Calculated properties

crystal, symmetry, system, method, remark, cell volume per atom [Å^3/atom], experiment
orthorhombic Sn2Ga2S5, "Pna2_1, no. 33", -, r²SCANh, -, 24.2, volume = 23.33 Å³/atom (diffraction)
defect chalcopyrite HgIn2Te4, I-4, -, SCAN, -, 35.5, volume = 33.81 Å³/atom (diffraction)
tetragonal Pt2TiZrSi2, "P-4m2, no. 115", -, GGA-PBEsol, -, 17.6, -
triclinic Ag2VO6As, "P-1, no. 2", -, r²SCAN, -, 13.1, -
orthorhombic ordered Ba0.25Ca0.75Te, "Cmmm, no. 65", -, MACE-MPA-0 (machine-learned potential), -, 35.8, -
trigonal TiLiTe2, "P-3m1, no. 164", -, GAM, -, 25.3, -
orthorhombic NiNdGe3, "Cmmm, no. 65", -, r²SCAN, -, 18.7, -
Sr2MgIr, R3m, -, r²SCAN+rVV10, -, 34.2, -
monazite-type LaAsO4, -, -, r²SCAN, -, 13.9, -
monoclinic TiPaTlO5, "C2/c, no. 15", -, r²SCAN, -, 17.3, -
orthorhombic Sn2LaS4, "Cmcm, no. 63", -, r²SCAN+rVV10, -, 24.3, -
MgCu2SiSe4, I-42m, -, r²SCAN+SOC, -, 21.9, "MgCu2SiSe4 (Pmn21): volume = 21.98 Å³/atom (293 K, diffraction)"
OsRhPtNi, Pmmm, +1.2% biaxial strain in the (010) plane, r²SCAN, -, 13.7, -
tetragonal AlRh4Mg3, "P4/mmm, no. 123", -, r²SCAN+D3(BJ)-ATM+SOC, -, 14.2, -
Au2Mn, C2/m, -, HISS, -, 17.3, -
RbNa2Ag3Sb2, R-3m, -, r²SCAN+rVV10, -, 27.2, -
cubic AlMgIrTi, "F-43m, no. 216", -, SCAN, -, 14.8, -
SrYAu2Zn2, P-3m1, -, r²SCAN, -, 22.9, -
monoclinic AuAgBa4I2, "P2/m, no. 10", -, r²SCAN+rVV10, -, 41.4, -
tetragonal Rh5Mg4Y, "P4/mmm, no. 123", -, r²SCAN, -, 15.8, -
NaZnAsO4, I-4, -, LDA, doubtful: it relaxed to a cell whose proportions differ from the given one's by over 8%, 13.2, -
rhombohedral ordered Bi2Te1.5Se1.5, "R3m, no. 160", -, HSE06+D3, -, 29.7, -
rhombohedral Cr8FeCo2CuS16, "R3m, no. 160", -, r²SCAN, -, 17.4, -
rhombohedral Sc4S3, "R-3m, no. 166", -, r²SCAN, -, 19.0, -